DFT results

Cd₄SSe₂Te (space group No. 119) by WC (remark: doubtful: it includes the strain energy of another functional's geometry) => heat of formation -0.39 eV/atom
Zr₅Ga₂Bi₂ (space group No. 64) by r2SCAN => heat of formation -0.61 eV/atom
Li₂RaSiSe₄ (space group No. 121) by r2SCAN => heat of formation -1.39 eV/atom
MgHfZrIn (space group P4/nmm) by r2SCAN => heat of formation -0.15 eV/atom
LaCoZn (space group No. 187) by HSE06 (remark: doubtful: a missing or small moment may come from starting with too little spin, or none) => heat of formation 0.17 eV/atom
KLuTe2 (space group R-3m) by SevenNet-l3i5 (machine-learned potential) => heat of formation -1.37 eV/atom
CrNiAs₂ (space group No. 58) by r2SCAN => heat of formation -0.29 eV/atom
Rb₃AmV₂O₈ (space group No. 164) by r2SCAN => heat of formation -2.66 eV/atom
ScSI (space group No. 59) by PBEsol => heat of formation -1.68 eV/atom
CaCu2P2 (space group P4/nmm) by PBEsol => heat of formation -0.61 eV/atom
ScTiAg₄ (space group No. 123) by r2SCAN => heat of formation -0.12 eV/atom
Ca₄Tl₃Sn (space group No. 123) by r2SCAN => heat of formation -0.56 eV/atom
SnMoTe₄ (space group No. 187) by rVV10 => heat of formation -0.02 eV/atom
CrB-type HfPt by LAK => heat of formation -1.21 eV/atom [measured: formation enthalpy = -226 kJ/mol (experimental value quoted from Gachon et al.)]
chalcopyrite zinc tin arsenide (space group No. 122) by vdW-DF3-opt2 => heat of formation -0.17 eV/atom [measured: formation enthalpy = -58.6 kJ/mol]
Ag₅PdSn₂ (space group No. 160) by AM05 (remark: doubtful: it includes the strain energy of another functional's geometry) => heat of formation -0.12 eV/atom
CsZnI3 (space group Cmc21) by r2SCAN => heat of formation -1.31 eV/atom
ZnZr₆N₃ (space group No. 11) by r2SCAN => heat of formation -1.24 eV/atom
RbNaZn₂F₆ (space group No. 123) by r2SCAN => heat of formation -2.76 eV/atom
CaRh₂PdB (space group No. 123) by r2SCAN => heat of formation -0.53 eV/atom
Ti₆Ir₅Ge (space group No. 12) by r2SCAN => heat of formation -0.86 eV/atom
Sr₂ZnSiS₅ (space group No. 9) by r2SCAN => heat of formation -1.55 eV/atom
DyFeB₄ (space group No. 55) by r2SCAN => heat of formation -0.60 eV/atom
Fe2Ru9Ag (space group P4/mmm) by PBEsol => heat of formation 0.27 eV/atom